DFT results

With HSE, we obtain for Ba2FeO6Ru [Fm-3m, cubic] (-1.5% [111] uniaxial strain) a net magnetic moment μ of 0.80 μB/atom. Calculations on Al3Mn2(110) surface [P4_132, cubic] (outermost layer a half-occupied layer of Al, subsurface Al) with r²SCAN yield a sphere-integrated magnetisation of the outermost manganese atoms of 3.44 μB. Calculations on ordered Mg0.25Zn0.75O [P-4m2, tetragonal] (under biaxial strain of +2% in the (001) plane) with r²SCAN yield a unit-cell parameter a of 3.297 Å, a lattice parameter c of 8.780 Å, a crystal density of 4.950 g/cc, an avg. NN distance r_NN of 1.978 Å, a shortest bond length from O to its first coordination sphere of 1.968 Å and a maximum first-shell O–neighbour separation r_max of 1.986 Å. Calculations on a Li-for-Cd substitution in CdCsSe3Y [Cmcm, orthorhombic] with r²SCAN+rVV10 with HSE06 band edges (remark: further charges may be stable) yield a spectral width of the emission at T = 300 K (e⁻ capture, initial q = 0) of 0.51 eV. With r²SCAN+rVV10, we obtain for Fm-3m Pb (100) on R-3c IrF3 (10-11) (remark: this method failed a lab check: work of separation) an interfacial work of separation of 2.07 J/m². With rev-vdW-DF2, we obtain for GaIn3N2Sb2 [Pm, monoclinic] a V/N of 21.5 Å3/atom. With GGA-PBEsol, we obtain for BaLu2Te4 [Pnma, orthorhombic] a compression modulus of 45 GPa. Measurements on O12P3RbTi2 (R-3c) find a volume of 12.97 Å³/atom (295 K, diffraction). Calculations on NASICON-type O12P3RbTi2 with revPBE yield a V/N of 13.9 Å3/atom.